r2SCAN+rVV10 gives K2HfF6 (potassium hafnium fluoride) [P-3] a magnetic moment of 0.00 μ_B/atom.
r²SCAN gives Rh2AcB2 [Fddd] a mean atomic volume of 15.8 Å³/atom.
HSE06 predicts that Sc2(CN2)3 (scandium carbodiimide) [P63/mcm] has an electronic band gap at the HSE06 level of 3.85 eV.
When InP (F-43m) is measured, the volume is 25.41 Å³/atom (diffraction). PET-MAD-S 1.6 (machine-learned potential) predicts that ZB indium monophosphide has a mean atomic volume of 25.7 Å³/atom.
r²SCAN gives WScBiO6 [P3] a mean atomic volume of 13.6 Å³/atom.
As measured, SnAg2BaSe4 (I222) has a volume of 27.81 Å³/atom (298 K, diffraction). r2SCAN+rVV10 gives SnAg2BaSe4 [I222] a mean atomic volume of 27.8 Å³/atom.
When InN (hexagonal, P63mc) at ambient pressure is measured, the density is 6.89 g/cm³. When InN (wurtzite, P63mc) at ambient pressure is measured, a = 3.545, c = 5.703 Å (298 K). PBEsol predicts that wurtzite indium mononitride [P63mc] (1.5 GPa) has a length of lattice vector a of 3.519 Å, a c-axis lattice parameter of 5.682 Å, a mass density of 7.022 g/cm³, a mean nearest-neighbour distance of 2.145 Å, a d_min(In–first shell) of 2.145 Å and a maximum distance from In to its first-shell neighbors of 2.153 Å.
PBEsol gives HfRhCoAl [P4mm] a resistivity–mean free path product in the basal plane of 10.73 10⁻¹⁶ Ω m², a ρ0 × λ (∥ c) of 30.17 10⁻¹⁶ Ω m², a Poisson's ratio (Hill) of 0.351, a longitudinal acoustic velocity (polycrystalline average) of 5.064 km/s, a vt (polycrystal) of 2.428 km/s and a ΘD (elastic) of 335.2 K.